When B1 YAs is calculated with SevenNet-l3i5 (machine-learned potential), the Voigt–Reuss–Hill shear modulus is 39.85 GPa, the E_VRH is 101.8 GPa, the stiffness matrix element C11 is 161.5 GPa, the stiffness matrix element C12 is 33.10 GPa and the stiffness matrix element C44 is 28.68 GPa.
When orthorhombic K4PdTeSe4 in Pmmm is calculated with hybrid DFT (HSE06), the computed smallest direct gap is 1.26 eV.
We ran PBE+D3(BJ) on fcc Ag ((001) biaxial strain, ε = -1%) and found that its volume is 17 Å³/atom. In the lab, unstrained Ag (Fm-3m) shows a volume of 16.87 Å³/atom (diffraction).
When tetragonal CsAuBr3 perovskite in I4/mmm is calculated with r2SCAN+rVV10 with independent particles and HSE06's gap, the high-frequency dielectric constant ε_∞ in the independent-particle approximation is 11.11 and the polarization-dependent absorption edge shift is 0.81 eV.
We ran DFT (r2SCAN) on orthorhombic LiIrGe in Fdd2 and found that its enthalpy of formation is -0.4 eV per atom.
When trigonal Ca2LaH7 in P3m1 is calculated with r2SCANh, the enthalpy of formation is -0.7 eV per atom.
When ReO3-type ScF3 is calculated with DFT (r2SCAN) (remark: without LO-TO splitting), the top zone-centre optical mode is 458 cm⁻¹. Measurements on ScF3 (Pm-3m) find a highest zone-centre phonon of 520 cm⁻¹ (powder, infrared absorption band).
We ran DFT (PBE) on hexagonal InScO3 in P6_3/mmc (remark: without LO-TO splitting) and found that its top zone-centre optical mode is 613 cm⁻¹.
We ran DFT (r2SCAN) on tetragonal Sr2PmAlO5 in P4mm and found that its volume is 13 Å³/atom.
When cubic CaNi3Mn4O12 in Im-3 is calculated with r2SCAN+U, the computed smallest direct gap is 0.92 eV.
When zinc-blende CdTe in F-43m ((001) biaxial strain, ε = +0.5%) is calculated with PBE+D3(BJ), the hole eff. mass (directional harmonic avg.) is 0.154 mₑ. Measurements on unstrained CdTe (zincblende, F-43m) find a hole mass of 0.66 m_e (77 K).
We ran hybrid DFT (HSE06) on trigonal NaLiB2C2N2H6 in P-3m1 and found that its enthalpy of formation is -0.2 eV per atom.
We ran DFT (PBE) on monoclinic B2NAs(0 1 0) surface in C2/m (slab thickness = 3.9 Å) and found that its density of states within about 0.2 eV of the Fermi energy is 0.182 states/eV per atom.
When VFe2In in Fm-3m is calculated with DFT (LDA), the average band velocity magnitude at E_F is 1.622 10⁵ m/s.
We ran GFN1-xTB (tight binding) on AlB5P6 in Amm2 (at 6 GPa) and found that its computed band gap is 0.0 eV.
We ran DFT (PBEsol) on a nanosheet of Hf2ZrSeS5 and found that its ionization energy is 6.0 eV.
We ran PBE+D3(BJ) on a nanosheet of monoclinic HfPtS4 in P2/m (2 layers thick) (remark: doubtful: the cells may differ in a second way, such as a distortion that only some of them made, so their differences needn't come from the stated change) and found that its cleavage energy is 0.3 J m-2.
We ran Boltzmann equation in PET-MAD, on a structure that the potential relaxed and DFT didn't on monoclinic K2HfAs6O12 in P2_1/c (temperature: 300) and found that its mean phonon thermal conductivity κ_ph at room temperature from the Peierls-Boltzmann equation with a learned interatomic potential is 0.37 W/(m·K), its maximum directional lattice thermal conductivity κ_lat at room temperature (BTE with MLIP force constants) is 0.45 W/(m·K), its LTC in the most thermally resistive direction at room temperature from the phonon Boltzmann equation with MLIP force constants is 0.30 W/(m·K), its max-to-min anisotropy ratio of the phonon thermal conductivity at room temperature from BTE calculations with a machine-learned force field is 1.51, its isotopically pure mean κ_L at room temperature (MLIP, BTE) is 0.37 W/(m·K) and its phonon ⟨Γ/ω⟩ at room temperature (MLIP, BTE) is 6.1 %.
When CsRbPdBr5F in Imm2 is calculated with rSCAN (remark: doubtful), the hole eff. mass (directional harmonic avg.) is 1.150 mₑ.
When tetragonal ordered Na0.5Li0.5Cl in P4/mmm is calculated with DFT (PBEsol), the polycrystalline shear wave velocity is 2.918 km/s and the Debye temperature derived from elastic moduli is 358.7 K.
When orthorhombic Ta6Nb4Os2Au3 in Cmmm is calculated with DFT (r2SCAN), the calculated density is 15.56 g/cm3, the decomposition energy (negative if stable) is 156 meV per atom, the cohesive energy is 6.80 eV per atom and the DOS at E_F is 0.88 per eV per atom.
When ThMnSi in Pnma is calculated with DFT (r2SCAN), the maximum on-site magnetic moment is 3.54 μB, the saturation magnetisation μ_0M_s is 0.00 T, the abs(P(E_F)) is 0.0 % and the FM stabilisation energy against the most favourable competing order is -121 meV per magnetic atom.
We ran DFT (r2SCAN) on monoclinic LiDyO2 in P2_1/c and found that its volume is 13 Å³/atom. Experimentally, LiDyO2 (P21/c) has a volume of 13.18 Å³/atom (diffraction).
We ran DFT (r2SCAN) on monoclinic Ca2CrRuO6 in P2_1/m and found that its calculated density is 4.97 g/cm3, its decomposition energy (negative if stable) is 21 meV per atom and its cohesive energy is 5.51 eV per atom.